Ca2AlCrO5 in Ima2, #46, transition: Néel | HSE06 fit to orders | mean-field Néel temperature by the fit to orders in HSE06: 306 K | Curie-Weiss temperature by the fit to orders in HSE06: -330 K | magnon bandwidth by the fit to orders in HSE06: 52 meV | magnon speed by the fit to orders in HSE06: 22.3 km/s
ordered Mg0.75Zn0.25Se in P-43m, #215, zinc monovacancy (V_Zn) | r2SCAN+rVV10 with HSE06 band edges | zero phonon line (electron capture at charge -1): 1.41 eV | relaxation energy (electron capture at charge -1): 0.52 eV | mean phonon energy (electron capture at charge -1): 30 meV | lower bound on the Huang Rhys factor (electron capture at charge -1): 17.6 | classical barrier to nonradiative capture (electron capture at charge -1): 0.38 eV | emission peak if radiative (electron capture at charge -1): 0.89 eV
Ca5Ga in P4/mmm, #123 | MACE-MPA-0 (machine-learned potential) (remark: without LO-TO splitting) | top optical phonon: 159 cm⁻¹
Ca4Te3Br2 in C2/m, #12 | r2SCAN+rVV10 | mean Bader charge (Ca): 1.50 e | mean Bader charge (Te): -1.45 e | mean Bader charge (Br): -0.83 e
Y2MnIr3 in R-3m, #166 | r²SCAN | shear modulus: 73.8 GPa | Young's modulus: 193 GPa | Poisson ratio: 0.31 | density: 12.6 g/cm³ | hydrostatic bulk modulus: 170 GPa | universal anisotropy index: 0.44
PdSiSeS2 in C2/m, #12, temperature: 300 K | r2SCAN+rVV10 | frequency below which heat is carried (50%): 64 cm-1 | frequency below which heat is carried (90%): 164 cm-1
Fd-3m Si(100) on P43212 ZnP2(001) | r2SCAN+rVV10 | work of separation: 1.45 J/m² | shortest distance across: 2.30 Å | interface dipole: 0.68 eV
Cu2CdGeTe2S2 in C2, #5, aluminum replacing germanium (Al_Ge), at the chemical potential limit most favorable to the defect | r2SCAN with HSE06 band edges | formation energy with Fermi level in mid gap: 0.77 eV
AgScS2 in R3m, #160 | HSE06 | computed least direct gap: 3.03 eV
MgCdS2 in P1 | r²SCAN | electrons per atom (filled shells, Cd 4d): 10 | band centre from the valence band top (filled shells, Cd 4d): -7.38 eV | electrons per atom (filled shells, S 3p): 5.3 | band centre from the valence band top (filled shells, S 3p): -1.73 eV
Ruddlesden–Popper Na2Eu2Ti3O10 | r²SCAN | field gradient Vzz (Na): -0.70 ×10²¹ V/m² | field gradient's asymmetry (Na): 0.00 | quadrupole coupling size (Na): 1.76 MHz | highest NQR line (Na): 0.882 MHz
SrPb3S4 in Pm-3m, #221 | r2SCAN+rVV10 | energy of formation: -1.1 eV per atom
I4/mmm In(110)/Pnma Pd3B(010) interface, coincidence cell 4 | r2SCAN+rVV10 | work of separation: 2.82 J/m² | shortest distance across: 2.68 Å | contact potential: -0.273 eV
ilmenite MgTiO3 | r²SCAN | energy of formation: -3.2 eV per atom [experiment: formation enthalpy = -1572.8 kJ/mol (geikelite, 298.15 K)]
R-3m AgScO2(0001)/P6_3/mmc WS2(0001) interface | r2SCAN+rVV10 | work of separation: 1.01 J/m² | shortest distance across: 2.32 Å | interface dipole: -0.367 eV
Rb2Cu3PaCl12 in C2/m | r2SCAN+U+rVV10 | electrons per atom (filled shells, Rb 4p): 6.0 | band centre from the Fermi level (filled shells, Rb 4p): -10.61 eV | electrons per atom (filled shells, Cu 3d): 9.5 | band centre from the Fermi level (filled shells, Cu 3d): -3.58 eV | electrons per atom (filled shells, Pa 6d): 2.5 | electrons per atom (filled shells, Pa 5f): 1.6
SbSeI in Pnma, #62 | B3LYP (remark: it relaxed far from the starting structure; without LO-TO splitting) | top optical phonon: 227 cm⁻¹ [experiment: SbSeI (Pnma): highest zone-centre phonon = 207 cm⁻¹ (film, Raman)]
Sc2SbAsO6 in R3m | HSE06+BSE | binding energy of the lowest direct exciton: 0.557 eV | energy of the lowest bright exciton: 4.831 eV | refractive index at 589 nm with excitons: 2.168
Hf2ZrMn in P4/mmm, #123 | r²SCAN | nearest neighbours (Hf–Mn): 2.91 Å | nearest neighbours (Zr–Zr): 3.15 Å
AcIrI in P4/nmm | rev-vdW-DF2 | energy of formation: -0.8 eV per atom
Cu2SiO4 in P4_2/nnm, #134 | r2SCAN+U+rVV10 | bulk modulus: 118 GPa
Ce2Zn in C2/c | r²SCAN | largest atomic moment: 0.67 μB | magnetisation: 0.25 T | size of the spin polarisation at Fermi level: 30 % | lead of parallel spins over the best other order: 12 meV per magnetic atom
BPS4 in P222, #16 | r2SCAN+rVV10 | energy above hull: 12 meV/atom | cohesive energy: 4.05 eV/atom | density: 2.22 g/cm³ [experiment: BPS4 (α, orthorhombic, I222): density = 1.98 g/cm³ (experimental, not X-ray)]
Sc8As4S3 in C2/m, #12 | r²SCAN | volume: 20 Å³ per atom
LaNiIn4 in Cmcm, #63 | r²SCAN | unscreened plasma energy of free electrons: 4.10 eV | least unscreened plasma energy over polarisations: 3.21 eV | lowest plasmon: 12.08 eV | plasmonic quality −ε1/ε2 at 633 nm: 0.30 | sunlight absorbed by an opaque piece: 36 % | daylight through a 10 nm film: 21 %
6H-Ba3YIr2O9 | r²SCAN | percent change of axes for 1 percent of volume (a): 0.37 | percent change of axes for 1 percent of volume (c): 0.26
P-4m2 InGaP2(001) [zincblende (100)] on R-3m LaCuO2(01-12) | r2SCAN+rVV10 | work of separation: 0.776 J/m² | shortest distance across: 2.01 Å | interface dipole: 1.40 eV
ErAgTe2 in P-421m | HSE06 (remark: doubtful) | computed band gap: 1.5 eV
LaPtSn2 in Immm, #71 | r²SCAN | states at the Fermi level per eV per atom of its element (La 5d): 0.54 | states at the Fermi level per eV per atom of its element (La 4f): 0.095 | states at the Fermi level per eV per atom of its element (Pt 5d): 0.18 | states at the Fermi level per eV per atom of its element (Sn 5s): 0.035 | states at the Fermi level per eV per atom of its element (Sn 5p): 0.26
YTe2Se in Cmcm, #63 | r2SCAN+rVV10 | electrons per atom (filled shells, Y 4d): 1.8 | electrons per atom (filled shells, Te 5s): 1.9 | band centre from the Fermi level (filled shells, Te 5s): -11.54 eV | electrons per atom (filled shells, Te 5p): 4.1 | band centre from the Fermi level (filled shells, Te 5p): -3.36 eV | electrons per atom (filled shells, Se 4p): 4.7
FeOsZn in P4/nmm, #129 | r²SCAN | sizes of spin moments (with spin-orbit coupling, Fe): 2.94 μB
ScInTe3 in R3m | HSE06 | computed least direct gap: 1.30 eV | density: 5.28 g/cm³ | energy above competing phases: 12 meV/atom